We ran HSE06 on TlAgTe (Pnma) and found that its computed smallest direct band-gap energy E_g,dir is 1.22 eV and its computed band gap with SOC is 0.81 eV.

When Cs2KLaBr6 (P21/c) is calculated with HSE06, the computed smallest direct band-gap energy E_g,dir is 5.86 eV, the computed band gap with SOC is 5.69 eV and the computed minimum direct band gap with spin-orbit coupling is 5.69 eV.

We ran HSE06 on C7H4ONBr (P21) and found that its computed smallest direct band-gap energy E_g,dir is 3.50 eV and its computed band gap with SOC is 3.50 eV.

When NaZnF4 (P21/c) is calculated with HSE06, the computed smallest direct band-gap energy E_g,dir is 1.98 eV.

We ran HSE06 on La2MgMnO6 (C2/m) and found that its computed smallest direct band-gap energy E_g,dir is 4.24 eV.

When hexagonal BaI2 is calculated with GW (G₀W₀@r2SCAN), the computed smallest direct band-gap energy E_g,dir is 4.96 eV, the Z factor at the valence band edge is 0.80, the CBM quasiparticle weight Z is 0.83, the computed band gap with SOC is 4.61 eV and the computed minimum direct band gap with spin-orbit coupling is 4.61 eV.

We ran HSE06 on BaCaAsI (R3m) and found that its computed smallest direct band-gap energy E_g,dir is 2.15 eV, its computed band gap with SOC is 1.88 eV and its computed minimum direct band gap with spin-orbit coupling is 2.12 eV.

When CuInS2 (Pnma) is calculated with HSE06, the computed smallest direct band-gap energy E_g,dir is 1.29 eV and the computed band gap with SOC is 1.28 eV. As measured, CuInS2 (chalcopyrite, I-42d) has a band gap of 1.5 eV (298 K) and a band gap of 1.53 eV (single crystal, 300 K, spectroscopic ellipsometry).